Calculated properties

When Nb5S2 (C2/c) is calculated with r²SCAN, the volume is 16.4 Å³ per atom.
When Y4Mg5In (C2/m) is calculated with r²SCAN, the volume is 26.3 Å³ per atom.
We ran r²SCAN on Na3Sn (I4/mmm) and found that its volume is 27.6 Å³ per atom.
When Co2ZnGe2 (Pmma) is calculated with r²SCAN, the volume is 13.1 Å³ per atom.
We ran PBEsol+D3 on ZnN2F2 (C2/m) (remark: doubtful: the cell isn't fully relaxed) and found that its volume is 13.1 Å³ per atom.
When Lu2CuAl3 (Cm) is calculated with rev-vdW-DF2, the volume is 19.1 Å³ per atom.
We ran r²SCAN on Ba2Zn2In (C2/m) and found that its volume is 31.8 Å³ per atom.
When Ge7Si2C (R3m) (at 6 GPa) is calculated with r²SCAN, the volume is 18.8 Å³ per atom.
When C4H8N10O8 (P-1) is calculated with rVV10, the volume is 9.7 Å³ per atom. When it is measured, the volume is 9.79 Å³/atom (296 K, diffraction).
We ran LDA on C40 chromium disilicide and found that its volume is 11.3 Å³ per atom. Measurements on it find a volume of 12.02 Å³/atom (diffraction).
We ran r2SCAN+rVV10 on C9H16BNS (Cc) and found that its volume is 9.0 Å³ per atom.
We ran r²SCAN on Mg8Au2Sn (Cm) and found that its volume is 20.6 Å³ per atom.
When Na3LiHf2Te6 (C2/m) is calculated with r2SCAN+rVV10, the volume is 28.3 Å³ per atom.
When Gd7Pt3 (P6_3mc) is calculated with r²SCAN, the volume is 27.6 Å³ per atom.
When C6H6Cl2N2Pt (P21/c) is calculated with r2SCAN+rVV10, the volume is 11.8 Å³ per atom. In experiments on it, the volume is 12.42 Å³/atom (293 K, diffraction).
When AgZrO3 (P2_1) is calculated with r²SCAN, the volume is 12.6 Å³ per atom.